BaZnCl4 (Pbcn); r2SCAN; cell volume per atom: 28.7 Å^3/atom [experiment: volume = 28.37 Å³/atom (diffraction)]
Ta4W3 (I4/mmm); r2SCAN; cell volume per atom: 17.0 Å^3/atom
C17H13NO3 (P-1); r2SCAN+rVV10; cell volume per atom: 9.4 Å^3/atom
Zn2SeS (P-4m2), 1 + 1 superlattice; r2SCAN; cell volume per atom: 21.1 Å^3/atom
Cu3CoAl2O6 (C2/m); r2SCAN; cell volume per atom: 9.8 Å^3/atom
TiPtNiZn (F222); PBEsol; cell volume per atom: 13.3 Å^3/atom
CaFe2Sb2(PO4)6 (R-3); r2SCAN+U; cell volume per atom: 12.7 Å^3/atom
CaMo3O6 (Cm); r2SCAN; cell volume per atom: 12.8 Å^3/atom